Calculated properties

According to r²SCAN shifted to the HSE06 gap, Rb2RhF8 in C2/m has a computed onset above band gap of 0.23 eV, an onset of direct absorption at 10 per μm of 4.35 eV and a direct absorption at 589 nm of 0.00 per μm.
At the PBEsol, with independent particles level, Ni4CoTa2 in C2/m (gap: HSE06, wavelength: 365, period: 100, width: 30, height: 150) shows a film's refractive index n at 365 nm of 3.19 and a film's extinction coefficient k at 365 nm of 3.66.
According to r2SCAN, Ga2ZnAg5 in Immm has a formation energy of 0.06 eV per atom.
At the r²SCAN + SOC level, valence-band holes in TbTlS2 in R-3m shows a Seebeck coefficient at 600 K (doping 1e+18 per cm³) of 465 μV/K, a Seebeck coefficient at 600 K (doping 1e+19 per cm³) of 271 μV/K and a Seebeck coefficient at 600 K (doping 1e+20 per cm³) of 108 μV/K.
According to r²SCAN+D3, Mo4Y2O15 in P21/c (remark: D3 may have made this false) has a formation energy of -2.61 eV per atom.
According to GFN1-xTB (tight binding), ordered GaP0.75Sb0.25 in P3m1 has a volume of 24.0 Å³ per atom.
Experimentally, ZnFeH4O2F5 (Imm2) has a volume of 10.05 Å³/atom (diffraction). According to r²SCAN+U, ZnFeF5·2H2O in Imma has a volume of 10.0 Å³ per atom.
According to r2SCAN, Sn8Au3Ba3 in C2/m has an electrons per atom (filled shells, Sn 5p) of 2.9 and a band centre from the Fermi level (filled shells, Sn 5p) of -2.72 eV.
According to r2SCAN, Au5Pt4 in I4/mmm has a computed band gap of 0.00 eV.
At the r2SCAN level, AlCuHo in P-62m shows an interband ε2 (0.5 eV) of 47, an interband ε2 (0.75 eV) of 37, an interband ε2 (1 eV) of 31, an interband ε2 (1.25 eV) of 24, an interband ε2 (1.5 eV) of 25 and an interband ε2 (2 eV) of 18.
According to r²SCAN+U+rVV10, MnPb2TlCl8 in P2/m has a field gradient Vzz (Tl) of 9.12 ×10²¹ V/m², a field gradient's asymmetry (Tl) of 0.25, a field gradient Vzz (Pb) of -3.71 ×10²¹ V/m², a field gradient's asymmetry (Pb) of 0.62, a field gradient Vzz (Mn) of -0.83 ×10²¹ V/m² and a field gradient's asymmetry (Mn) of 0.85.
At the r2SCAN level, Nb2V3Pt in P63/mmc shows an interband ε2 (0.5 eV) of 95, an interband ε2 (0.75 eV) of 58, an interband ε2 (1 eV) of 50, an interband ε2 (1.25 eV) of 43, an interband ε2 (1.5 eV) of 37 and an interband ε2 (2 eV) of 32.
At the r2SCAN level, Ti6N5 in C2/m shows an electrons per atom (filled shells, Ti 3d) of 2.6, a band centre from the Fermi level (filled shells, Ti 3d) of -3.51 eV, an electrons per atom (filled shells, N 2p) of 4.2 and a band centre from the Fermi level (filled shells, N 2p) of -5.71 eV.
According to r2SCAN, Ti4GeN2 in Cmcm has a density of 5.63 g/cm³, an energy above competing phases of 46 meV/atom, a cohesive energy of 6.01 eV/atom and a states at Fermi level of 0.46 per eV per atom.
At the r2SCAN level, VCaB4 in P6/mmm shows a formation energy of -0.52 eV per atom.
According to r²SCAN+rVV10 with HSE06 band edges, Ce on In's site in CuAu-I ordered InGaAs2 in P-4m2 has a transition level above valence band (+1/0) of 0.06 eV and a transition level below conduction band (+1/0) of 0.64 eV.
According to optB86b-vdW, nickel monosilicide in Pmmn (+5.4% shear strain between [010] and [100]) has a density of states within about 0.2 eV of the Fermi level of 0.302 states/eV per atom, a mean Fermi velocity of 5.648 10⁵ m/s, an energy relative to the unstrained cell of 12.72 meV/atom and a shear stress of 6.470 GPa.
At the r²SCAN+rVV10 level, SiSeS in Cmmm shows an elastic constant (C11) of 18.7 GPa, an elastic constant (C12) of 12.4 GPa, an elastic constant (C13) of 5.3 GPa, an elastic constant (C22) of 15.8 GPa, an elastic constant (C23) of 3.0 GPa and an elastic constant (C33) of 144 GPa.
At the r2SCAN level, Ga2Zn15Mg2 in R-3m shows a states at the Fermi level of 0.25 per eV per atom.
According to r2SCAN, Rb3Cs2IO6 in C2/m has an electron effective mass of 0.47 electron masses.
At the r2SCAN level, Ni2Hf2Mg3 in Cmmm shows a field gradient Vzz (Hf) of 14.4 ×10²¹ V/m², a field gradient's asymmetry (Hf) of 0.20, a quadrupole coupling size (Hf) of 1173 MHz, a highest NQR line (Hf) of 250 MHz, a field gradient Vzz (Ni) of 5.32 ×10²¹ V/m² and a field gradient's asymmetry (Ni) of 0.03.
According to r²SCAN+DMFT at 600 K with a fixed double counting, paramagnetic, Mn3W2Si in P63/mmc has a paramagnet's gap by DMFT of 0.0 eV, a largest instantaneous local moment along one axis by DMFT of 2.09 μB and a paramagnet's largest lasting local moment along one axis by DMFT of 0.88 μB.
At the r2SCAN level, Sn2InPt9 in P4/mmm shows a resistivity times mean free path along worst axis of 26.2 ×10⁻¹⁶ Ω m².
According to r²SCAN+rVV10 with HSE06 band edges, the Va(Cu) defect in sulvanite-type copper vanadium telluride has a transition level above valence band (0/-1) of 0.08 eV and a transition level below conduction band (0/-1) of 1.02 eV.
At the r²SCAN+rVV10 level, NaAg2RhCl8 in P-1 shows an electron mass within layers of 6.5 m_e, an electron density of states mass of 8.3 m_e, an effective density of conduction states at 300 K of 6e+20 per cm³, a distance to the next conduction band of its spin of 1.53 eV, a hole mass of 2.9 m_e and a hole mass within layers of 3.0 m_e.
At the r2SCAN level, CaB2C6 in Cmmm shows a formation energy of -0.22 eV per atom.
According to r2SCAN, AlFe4Ti in F-43m has a mean Bader basin volume (Ti) of 10.4 Å³, a mean Bader basin volume (Fe) of 13.9 Å³ and a mean Bader basin volume (Al) of 10.5 Å³.
At the HSE06 + SOC level, TcP3 in Pnma shows a undoped Seebeck coefficient with scattering by density of states (600 K) of -277 μV/K and a undoped Seebeck coefficient with scattering by density of states (900 K) of -122 μV/K.
According to r2SCAN, NaMg4Os2H13 in P63/mmc has an energy above hull of 0.0 meV/atom, a cohesive energy of 3.12 eV/atom, a density of 4.65 g/cm³ and a formation energy with spin-orbit coupling of -0.390 eV/atom.
At the r2SCAN level, Ga5Ru6Hf in Cmmm shows an absorption of a small sphere in water (400 to 700 nm) of 12 μm²/μm³ and an absorption of a small sphere in water (700 to 1350 nm) of 10 μm²/μm³.
According to r2SCAN, double perovskite DySr2SbO6 has a strongest Raman line of 747 cm-1, a strongest Raman line percent of area of 42, a strongest Raman line efficiency of 110 ×10⁻⁹ per cm per sr, a total Raman efficiency of 260 ×10⁻⁹ per cm per sr and a mean electronic permittivity of 3.72.
At the r2SCAN level, LaYIrGe2 in C2/m shows a nearest neighbours (Ir–Ge) of 2.48 Å, a nearest neighbours (Y–Ir) of 2.92 Å and a nearest neighbours (La–Ge) of 3.13 Å.